Computed values

| Compound | Symmetry | System | Functional | Remark | Result | experiment |
|---|---|---|---|---|---|---|
| (111)-oriented TmRh3C surface | No. 221 | terminated by half a layer of C, with TmRh3 beneath | r²SCAN | - | work function 4.65 eV | - |
| Ta5Mn4Rh | No. 123 | - | r²SCAN | - | mean spins with what they induce (Rh) 0.76 μB | - |
| CsLiNp2Te4 | No. 63 | - | r2SCAN+rVV10 | - | cohesive energy 4.15 eV/atom; density 6.54 g/cm³ | - |
| Al11O15N | No. 1 | - | r²SCAN | signs depend on the cell's orientation | second-harmonic coefficient (d33) -0.19 pm/V; second-harmonic coefficient (d16) -0.15 pm/V; second-harmonic coefficient (d23) 0.09 pm/V; second-harmonic coefficient (d31) 0.05 pm/V; second-harmonic coefficient (d12) 0.05 pm/V; second-harmonic coefficient (d22) -0.05 pm/V | - |
| BaCuSi2P3 | P21/m | holes | HSE06 with spin–orbit coupling | - | Seebeck coefficient at 900 K (doping 1e+18 per cm³) 615 μV/K; Seebeck coefficient at 900 K (doping 1e+19 per cm³) 426 μV/K; Seebeck coefficient at 900 K (doping 1e+20 per cm³) 235 μV/K; Seebeck coefficient at 900 K (doping 1e+21 per cm³) 76 μV/K | - |
| V6Cr5Mn | Immm | - | r²SCAN | - | net moment 0.29 μB/atom | - |
| Rb2PbCl6 | Fm-3m | - | r2SCAN+rVV10 | - | volume 28.9 Å³/atom | volume = 29.46 Å³/atom (diffraction) |
| V6FeSn | No. 200 | - | r²SCAN | - | states at the Fermi level 0.94 per eV per atom | - |
| K3Lu(PO4)2 | P-3 | - | r2SCAN0 | - | volume 14.5 Å³/atom | volume = 14.68 Å³/atom (diffraction) |
| Y3Cu4Zn4 | No. 71 | - | r²SCAN | - | field gradient Vzz (Zn) -3.62 ×10²¹ V/m²; field gradient's asymmetry (Zn) 0.31; quadrupole coupling size (Zn) 10.7 MHz; highest NQR line (Zn) 3.14 MHz | - |
| Mg2ZnSeS2 | No. 36 | holes in the valence band | HSE06 with spin–orbit coupling | - | Seebeck coefficient at 900 K (doping 1e+18 per cm³) 756 μV/K; Seebeck coefficient at 900 K (doping 1e+19 per cm³) 557 μV/K; Seebeck coefficient at 900 K (doping 1e+20 per cm³) 361 μV/K; Seebeck coefficient at 900 K (doping 1e+21 per cm³) 181 μV/K | - |
| Ba2TiSTe2Se | No. 71 | - | MS-PBEl | - | energy of formation -1.60 eV/atom | - |
| CsGdTeS | No. 187 | - | r2SCAN+rVV10 | - | energy of formation -1.86 eV/atom | - |
| Ba3Bi2Se6 | No. 166 | - | DD-r2SCANH | - | calculated smallest direct gap 1.192 eV | - |
| BaGe2O5 | No. 55 | - | r2SCAN with independent particles and HSE06's gap, at long wavelengths | - | long-wave birefringence by independent particles 0.067; long-wave refractive index by independent particles 1.93 | - |
| VNiIr | No. 8 | - | r²SCAN | - | sizes of spin moments (with spin-orbit coupling, V) 0.24 μB | - |